DFT results

crystal, symmetry, case, method, remark, result, experimental value
amorphous InGaZnO4, -, "interstitial C, mean over sites", hybrid DFT (HSE06), this method missed its lab check; a learned potential made the glass; only 3 of 6 sites gave a value; often inside a band, vertical level above valence band (charge +2 to +3) -0.55 eV; vertical level below conduction band (charge +2 to +3) 3.15 eV, -
SrCuThSe4, P21/m, -, r2SCAN+rVV10, -, states at the Fermi level 0.078 per eV per atom, -
trigonal Pd3V2S8, "P-3m1, no. 164", "two-dimensional crystal, 3 ML", rVV10, -, cleavage energy 0.5 J/m2, -
cubic Ti3Rh, "Fm-3m, no. 225", -, r2SCAN-L, "not the ground state; doubtful: the cells may be in different spin or electronic states, so their differences needn't come from the stated change", formation energy -0.4 eV/atom, -
tetragonal ScAu2, "I4/mmm, no. 139", -, r2SCAN+rVV10, -, formation energy -0.9 eV/atom, formation enthalpy = -250.2 kJ/mol (high-temperature direct synthesis calorimetry)
rhombohedral BeHg2ZnTe4, "R3m, no. 160", -, evGW0@r2SCAN, -, calculated smallest direct gap 0.900 eV, -
Ba2BiNbO6, R-3, electrons, HSE06+SOC, -, highest power factor over relaxation time (300 K) 9.5 ×10¹⁰ W/(m K² s); highest power factor over relaxation time (600 K) 29 ×10¹⁰ W/(m K² s); highest power factor over relaxation time (900 K) 48 ×10¹⁰ W/(m K² s), -
Y2Zr2O5S2, I4/mmm, -, DFT (r2SCAN), -, electron mass (in the ab plane) 0.53 m_e; electron mass (along c) 39 m_e, -
hexagonal gallium sesquisulfide, -, "antisite S on the Ga sublattice, 6a site (0.02, 0.36, 0.66), most favorable growth conditions for the defect", r2SCAN with HSE06 band edges, -, formation energy with Fermi level at valence band top (charge +2) 1.40 eV; formation energy with Fermi level at valence band top (charge +1) 1.00 eV; formation energy with Fermi level at valence band top (charge 0) 1.87 eV; formation energy with Fermi level at valence band top (charge -1) 2.90 eV; formation energy with Fermi level at valence band top (charge -2) 4.89 eV; formation energy with Fermi level at valence band top (charge -3) 6.92 eV, -
HoCuPb, P63mc, -, DFT (r2SCAN), -, interband ε2 (0.5 eV) 2.2; interband ε2 (0.75 eV) 4.0; interband ε2 (1 eV) 20; interband ε2 (1.25 eV) 17; interband ε2 (1.5 eV) 17; interband ε2 (2 eV) 35, -
rhombohedral YbHgO2, "R-3m, no. 166", -, hybrid DFT (HSE06), -, sizes of the largest moments within atomic spheres (Yb) 0.97 μB, -
rhombohedral MnAlCr2Se6, "R3, no. 146", -, DFT (r2SCAN), -, "band centre from the Fermi level (filled shells, Se 4p) -3.18 eV", -
cubic LiMg2Tl, "Fm-3m, no. 225", conduction electrons, HSE06+SOC, -, Seebeck coefficient at 300 K (doping 1e+18 per cm³) -7 μV/K; Seebeck coefficient at 300 K (doping 1e+19 per cm³) -7 μV/K; Seebeck coefficient at 300 K (doping 1e+20 per cm³) -7 μV/K; Seebeck coefficient at 300 K (doping 1e+21 per cm³) -9 μV/K, -
tetragonal TaAuPtPd, "I-4m2, no. 119", -, DFT (PBEsol), -, "resistivity times mean free path, ρλ (mean over directions) 13.56 10⁻¹⁶ Ω m²; resistivity times mean free path, ρλ (in the basal plane) 11.13 10⁻¹⁶ Ω m²; resistivity times mean free path, ρλ (along c) 24.14 10⁻¹⁶ Ω m²; Poisson's ratio (Hill average) 0.354; longitudinal speed of sound in a polycrystal 4.447 km/s; transverse speed of sound in a polycrystal 2.115 km/s", -
L12 Ni3Cu, -, -, DFT (r2SCAN), -, mean linear thermal expansion (100 K) 6.7 ppm/K; mean linear thermal expansion (200 K) 10.9 ppm/K; mean linear thermal expansion (300 K) 12.1 ppm/K; mean linear thermal expansion (400 K) 12.6 ppm/K; mean linear thermal expansion (500 K) 12.9 ppm/K; mean linear thermal expansion (700 K) 13.3 ppm/K, -
tetragonal Ga2SiS, "I-42d, no. 122", Si vacancy, r2SCAN with HSE06 band edges, further charges may be stable, transition level above valence band (+2/0) 0.33 eV; transition level below conduction band (+2/0) 1.78 eV; transition level above valence band (0/-2) 1.00 eV; transition level below conduction band (0/-2) 1.11 eV, -